Calculations on hexagonal ZnTe in P6$_3$mc, hexagonal with PBEsol yield a mean linear thermal expansion coefficient at 300 K of 7.958 10⁻⁶/K, a thermal expansion coefficient across the c axis at 300 K of 7.872 10⁻⁶/K, a thermal expansion coefficient along the c axis at 300 K of 8.129 10⁻⁶/K, a mean Grüneisen parameter at 300 K of 0.838, a heat capacity at constant pressure at 300 K of 48.36 J/(mol K) and an entropy at 298.15 K of 82.26 J/(mol K). Experimentally, ZnTe (F-43m) has a linear thermal expansion coefficient of 8 10⁻⁶/K (300 K), a heat capacity of 11.9 cal/(mol K) and a standard entropy of 82.12 J/(mol K) (298 K, from fit to measured heat capacities, calorimetry). Experimentally, ZnTe (cubic, F-43m) has a linear thermal expansion coefficient of 8.19 10⁻⁶/K (283 K). Experimentally, ZnTe (zinc blende, F-43m) has a linear thermal expansion coefficient of 8.36 10⁻⁶/K. Experimentally, ZnTe (zincblende, F-43m) has a Grüneisen parameter of 0.07 (low-temperature limit, from thermal expansion).

Calculations on Mg1 O1 (at 4.5 GPa) with PBE yield a mean linear thermal expansion coefficient at 300 K of 9.863 10⁻⁶/K, a mean Grüneisen parameter at 300 K of 1.543, a heat capacity at constant pressure at 300 K of 37.30 J/(mol K) and an entropy at 298.15 K of 26.92 J/(mol K). In the lab, Mg1 O1 (Fm-3m) at ambient pressure shows a linear thermal expansion coefficient of 14 10⁻⁶/K (ceramic, average), a Grüneisen parameter of 1.59 (298 K), a heat capacity of 37.4 J/(mol K) and a standard entropy of 26.95 J/(mol K) (298 K, microcrystal).

Calculations on rock-salt SrO in Fm-3m, cubic with LDA yield a mean linear thermal expansion coefficient at 300 K of 11.23 10⁻⁶/K, a mean Grüneisen parameter at 300 K of 1.553, a heat capacity at constant pressure at 300 K of 45.28 J/(mol K) and an entropy at 298.15 K of 53.06 J/(mol K). Measurements on SrO (Fm-3m) find a linear thermal expansion coefficient of 13.5 10⁻⁶/K (NaCl type), a Grüneisen parameter of 1.68 (NaCl structure, from thermal data), a heat capacity of 45.41 J/(mol K) (298.15 K) and a standard entropy of 56 J/(mol K).

Calculations on B2 CoAl in Pm-3m, cubic (at 3 GPa) with PET-OMAD-S (machine-learned potential) yield a mean linear thermal expansion coefficient at 300 K of 9.073 10⁻⁶/K, a mean Grüneisen parameter at 300 K of 1.647, a heat capacity at constant pressure at 300 K of 43.08 J/(mol K) and an entropy at 298.15 K of 40.78 J/(mol K). Experimentally, CoAl (cubic, Pm-3m) at ambient pressure has a standard entropy of 54.4 J/(mol K) (298 K).

With PET-OMAD-S (machine-learned potential), we obtain for ordered LiMg$_{0.5}$Zn$_{0.5}$As in P-4m2, tetragonal a mean linear thermal expansion coefficient at 300 K of 18.11 10⁻⁶/K, a mean Grüneisen parameter at 300 K of 1.383, a heat capacity at constant pressure at 300 K of 69.09 J/(mol K) and an entropy at 298.15 K of 86.13 J/(mol K).

Calculations on zinc-blende HgTe with PBEsol yield a mean linear thermal expansion coefficient at 300 K of 5.572 10⁻⁶/K, a mean Grüneisen parameter at 300 K of 0.598, a heat capacity at constant pressure at 300 K of 49.14 J/(mol K) and an entropy at 298.15 K of 106.36 J/(mol K). When it is measured, the linear thermal expansion coefficient is 4.6 10⁻⁶/K (300 K), the Grüneisen parameter is 0.46 (high-temperature value, thermal expansion), the heat capacity is 53.8 J/(mol K) (300 K) and the standard entropy is 27 cal/(mol K) (298 K).

Calculations on NaCl-type KI with PBE yield a mean linear thermal expansion coefficient at 300 K of 44.96 10⁻⁶/K, a mean Grüneisen parameter at 300 K of 1.625, a heat capacity at constant pressure at 300 K of 52.60 J/(mol K) and an entropy at 298.15 K of 109.82 J/(mol K). In the lab, it shows a linear thermal expansion coefficient of 42.6 10⁻⁶/K (313 K), a Grüneisen parameter of 1.439 (rock salt, single crystal, 295 K, ultrasonic pulse), a heat capacity of 52.9 J/(mol K) (298 K) and a standard entropy of 106.32 J/(mol K) (298.15 K).

Calculations on Zn2SeO in P-4m2 with PBEsol yield a mean linear thermal expansion coefficient at 300 K of 6.482 10⁻⁶/K, a mean Grüneisen parameter at 300 K of 0.780, a heat capacity at constant pressure at 300 K of 90.44 J/(mol K) and an entropy at 298.15 K of 123.48 J/(mol K).

Calculations on ordered Al$_{0.25}$In$_{0.75}$Sb in P-43m, cubic with PET-OMAD-S (machine-learned potential) yield a mean linear thermal expansion coefficient at 300 K of 6.108 10⁻⁶/K, a mean Grüneisen parameter at 300 K of 0.659, a heat capacity at constant pressure at 300 K of 47.90 J/(mol K) and an entropy at 298.15 K of 82.76 J/(mol K).

Calculations on B1 BaSe with PET-OMAD-S (machine-learned potential) yield a mean linear thermal expansion coefficient at 300 K of 14.92 10⁻⁶/K, a mean Grüneisen parameter at 300 K of 1.504, a heat capacity at constant pressure at 300 K of 50.00 J/(mol K) and an entropy at 298.15 K of 93.36 J/(mol K). In experiments on it, the standard entropy is 90.8 J/(mol K) (B1, 298.15 K).

Calculations on ordered ScAs$_{0.5}$P$_{0.5}$ in P4/mmm, tetragonal with PBEsol yield a mean linear thermal expansion coefficient at 300 K of 9.948 10⁻⁶/K, a mean Grüneisen parameter at 300 K of 1.480, a heat capacity at constant pressure at 300 K of 45.78 J/(mol K) and an entropy at 298.15 K of 52.14 J/(mol K).

With PBEsol, we obtain for Li in Im-3m (at 1 GPa) a mean linear thermal expansion coefficient at 300 K of 32.18 10⁻⁶/K, a mean Grüneisen parameter at 300 K of 0.815, a heat capacity at constant pressure at 300 K of 23.14 J/(mol K) and an entropy at 298.15 K of 26.50 J/(mol K). In experiments on Li (Im-3m) at ambient pressure, the linear thermal expansion coefficient is 47.1 10⁻⁶/K (300 K), the Grüneisen parameter is 0.81 and the heat capacity is 24.8 J/(mol K) (298.15 K, evaluated compilation). In experiments on Li (bcc, Im-3m) at ambient pressure, the standard entropy is 28 J/(mol K) (298 K).

With PET-OMAD-S (machine-learned potential), we obtain for galena (PbS) in Fm-3m, cubic a mean linear thermal expansion coefficient at 300 K of 22.47 10⁻⁶/K, a mean Grüneisen parameter at 300 K of 2.295, a heat capacity at constant pressure at 300 K of 50.70 J/(mol K) and an entropy at 298.15 K of 92.40 J/(mol K). As measured, it has a linear thermal expansion coefficient of 21 10⁻⁶/K (B1, polycrystal, 293 K, bulk coarse-grained, approximate value), a Grüneisen parameter of 1.94 (galena), a heat capacity of 50.2 J/(mol K) (galena, 282 K) and a standard entropy of 91 J/(mol K) (298 K).

Calculations on cubic SrF$_2$ with PBEsol yield a mean linear thermal expansion coefficient at 300 K of 17.68 10⁻⁶/K, a mean Grüneisen parameter at 300 K of 1.665, a heat capacity at constant pressure at 300 K of 69.75 J/(mol K) and an entropy at 298.15 K of 81.90 J/(mol K). In experiments on it, the linear thermal expansion coefficient is 18 10⁻⁶/K (fluorite, 300 K), the Grüneisen parameter is 1.62 (298 K, from thermal expansion, thermal and elastic data), the heat capacity is 70 J/(mol K) (298 K) and the standard entropy is 82.1 J/(mol K) (298 K).

Calculations on antifluorite Li$_2$Te with PET-OMAD-S (machine-learned potential) yield a mean linear thermal expansion coefficient at 300 K of 19.55 10⁻⁶/K, a mean Grüneisen parameter at 300 K of 0.902, a heat capacity at constant pressure at 300 K of 68.79 J/(mol K) and an entropy at 298.15 K of 93.45 J/(mol K).

Calculations on C in Fd-3m, cubic (at 12 GPa) with PBE yield a mean linear thermal expansion coefficient at 300 K of 0.932 10⁻⁶/K, a mean Grüneisen parameter at 300 K of 0.732, a heat capacity at constant pressure at 300 K of 6.086 J/(mol K) and an entropy at 298.15 K of 2.297 J/(mol K). In experiments on C (Fd-3m) at ambient pressure, the heat capacity is 6.1 J/(mol K) (298.15 K, evaluated table of thermochemical data) and the standard entropy is 2.4 J/(mol K) (298.15 K, evaluated table of thermochemical data). In experiments on C (diamond, Fd-3m) at ambient pressure, the linear thermal expansion coefficient is 1 10⁻⁶/K (298 K) and the Grüneisen parameter is 1.1 (293 K, from expansion).

With PBEsol, we obtain for rock-salt NaCl in Fm-3m a mean linear thermal expansion coefficient at 300 K of 36.38 10⁻⁶/K, a mean Grüneisen parameter at 300 K of 1.604, a heat capacity at constant pressure at 300 K of 50.28 J/(mol K) and an entropy at 298.15 K of 71.40 J/(mol K). Experimentally, NaCl (Fm-3m) has a linear thermal expansion coefficient of 40 10⁻⁶/K (cubic, single crystal, 298 K), a Grüneisen parameter of 1.63 (298 K, from measured expansion, compressibility, heat capacity), a heat capacity of 50.5 J/(mol K) (halite, 300 K) and a standard entropy of 72.13 J/(mol K) (halite, 298 K).

With PBEsol, we obtain for VIr3 in Pm-3m a mean linear thermal expansion coefficient at 300 K of 6.551 10⁻⁶/K, a mean Grüneisen parameter at 300 K of 2.408, a heat capacity at constant pressure at 300 K of 97.36 J/(mol K) and an entropy at 298.15 K of 130.36 J/(mol K).

Calculations on chalcopyrite LiAlTe$_2$ with PET-OMAD-S (machine-learned potential) yield a mean linear thermal expansion coefficient at 300 K of 12.94 10⁻⁶/K, a mean Grüneisen parameter at 300 K of 0.874, a heat capacity at constant pressure at 300 K of 91.80 J/(mol K) and an entropy at 298.15 K of 142.80 J/(mol K).

With PBEsol, we obtain for antiperovskite La$_3$AlN in Pm-3m, cubic a mean linear thermal expansion coefficient at 300 K of 7.187 10⁻⁶/K, a mean Grüneisen parameter at 300 K of 0.987, a heat capacity at constant pressure at 300 K of 120.30 J/(mol K) and an entropy at 298.15 K of 193.20 J/(mol K).

With PET-OMAD-S (machine-learned potential), we obtain for B1 CaS a mean linear thermal expansion coefficient at 300 K of 12.20 10⁻⁶/K, a mean Grüneisen parameter at 300 K of 1.295, a heat capacity at constant pressure at 300 K of 46.78 J/(mol K) and an entropy at 298.15 K of 56.72 J/(mol K). In the lab, CaS (Fm-3m) shows a linear thermal expansion coefficient of 17 10⁻⁶/K (rock salt, 298 K), a heat capacity of 47.4 J/(mol K) (single crystal, 298 K) and a standard entropy of 13.5 cal/(mol K) (crystalline solid, 298.15 K, low-temperature calorimetry).

Calculations on CsCl-type SiRu with PET-OMAD-S (machine-learned potential) yield a mean linear thermal expansion coefficient at 300 K of 9.691 10⁻⁶/K, a mean Grüneisen parameter at 300 K of 2.422, a heat capacity at constant pressure at 300 K of 45.32 J/(mol K) and an entropy at 298.15 K of 49.96 J/(mol K).

Calculations on rock-salt PbSe in Fm-3m, cubic with PBEsol yield a mean linear thermal expansion coefficient at 300 K of 18.27 10⁻⁶/K, a mean Grüneisen parameter at 300 K of 2.055, a heat capacity at constant pressure at 300 K of 50.78 J/(mol K) and an entropy at 298.15 K of 100.48 J/(mol K). When it is measured, the linear thermal expansion coefficient is 20 10⁻⁶/K (293 K), the Grüneisen parameter is 1.65 (NaCl type), the heat capacity is 50.2 J/(mol K) and the standard entropy is 102.5 J/(mol K) (298.15 K, evaluated compilation).

Calculations on C1 Hf2 N1 in P4/mmm, tetragonal with PET-OMAD-S (machine-learned potential) yield a mean linear thermal expansion coefficient at 300 K of 6.434 10⁻⁶/K, a mean Grüneisen parameter at 300 K of 1.760, a heat capacity at constant pressure at 300 K of 77.56 J/(mol K) and an entropy at 298.15 K of 83.28 J/(mol K).

Calculations on zinc-blende BP in F-43m, cubic with PBE yield a mean linear thermal expansion coefficient at 300 K of 3.107 10⁻⁶/K, a mean Grüneisen parameter at 300 K of 0.722, a heat capacity at constant pressure at 300 K of 29.68 J/(mol K) and an entropy at 298.15 K of 20.02 J/(mol K). In experiments on it, the linear thermal expansion coefficient is 3.2 10⁻⁶/K (zinc blende, 300 K, single-crystal XRD plus neutron powder diffraction), the heat capacity is 29.6 J/(mol K) (cubic) and the standard entropy is 27 J/(mol K).

Calculations on InTe-II with PBEsol yield a mean linear thermal expansion coefficient at 300 K of 19.86 10⁻⁶/K, a mean Grüneisen parameter at 300 K of 2.044, a heat capacity at constant pressure at 300 K of 51.64 J/(mol K) and an entropy at 298.15 K of 99.84 J/(mol K). When InTe (I4/mcm) is measured, the heat capacity is 50.68 J/(mol K) (298.15 K, adiabatic calorimetry) and the standard entropy is 102 J/(mol K) (298.15 K, adiabatic calorimetry).

With LDA, we obtain for body-centered cubic Na (remark: doubtful) a mean linear thermal expansion coefficient at 300 K of 48.97 10⁻⁶/K, a mean Grüneisen parameter at 300 K of 1.086, a heat capacity at constant pressure at 300 K of 26.00 J/(mol K) and an entropy at 298.15 K of 47.83 J/(mol K). In the lab, it shows a linear thermal expansion coefficient of 71 10⁻⁶/K, a Grüneisen parameter of 1.3, a heat capacity of 28.3 J/(mol K) (298 K) and a standard entropy of 51.21 J/(mol K) (298 K).

With PBEsol, we obtain for Cr in Im-3m a mean linear thermal expansion coefficient at 300 K of 6.297 10⁻⁶/K, a mean Grüneisen parameter at 300 K of 1.613, a heat capacity at constant pressure at 300 K of 22.54 J/(mol K) and an entropy at 298.15 K of 22.09 J/(mol K). Experiment gives it a linear thermal expansion coefficient of 6.2 10⁻⁶/K (298 K, wrought), a Grüneisen parameter of 1.3, a heat capacity of 23.9 J/(mol K) (at STP) and a standard entropy of 23.77 J/(mol K).

With PET-OMAD-S (machine-learned potential), we obtain for Ba4Se3S in Pm-3m a mean linear thermal expansion coefficient at 300 K of 14.87 10⁻⁶/K, a mean Grüneisen parameter at 300 K of 1.498, a heat capacity at constant pressure at 300 K of 199.28 J/(mol K) and an entropy at 298.15 K of 361.92 J/(mol K).

Calculations on ordered Al$_{0.75}$In$_{0.25}$Sb in P-43m, cubic with PET-OMAD-S (machine-learned potential) yield a mean linear thermal expansion coefficient at 300 K of 8.334 10⁻⁶/K, a mean Grüneisen parameter at 300 K of 0.953, a heat capacity at constant pressure at 300 K of 46.64 J/(mol K) and an entropy at 298.15 K of 71.34 J/(mol K).

With PBEsol, we obtain for ordered Cs$_{0.25}$Rb$_{0.75}$Cl in Pm-3m, cubic a mean linear thermal expansion coefficient at 300 K of 37.64 10⁻⁶/K, a mean Grüneisen parameter at 300 K of 1.638, a heat capacity at constant pressure at 300 K of 51.80 J/(mol K) and an entropy at 298.15 K of 98.74 J/(mol K).

With LDA, we obtain for B3 MgTe a mean linear thermal expansion coefficient at 300 K of 3.601 10⁻⁶/K, a mean Grüneisen parameter at 300 K of 0.352, a heat capacity at constant pressure at 300 K of 46.86 J/(mol K) and an entropy at 298.15 K of 76.68 J/(mol K). In the lab, MgTe (phase not stated) shows a standard entropy of 74.5 J/(mol K) (298 K).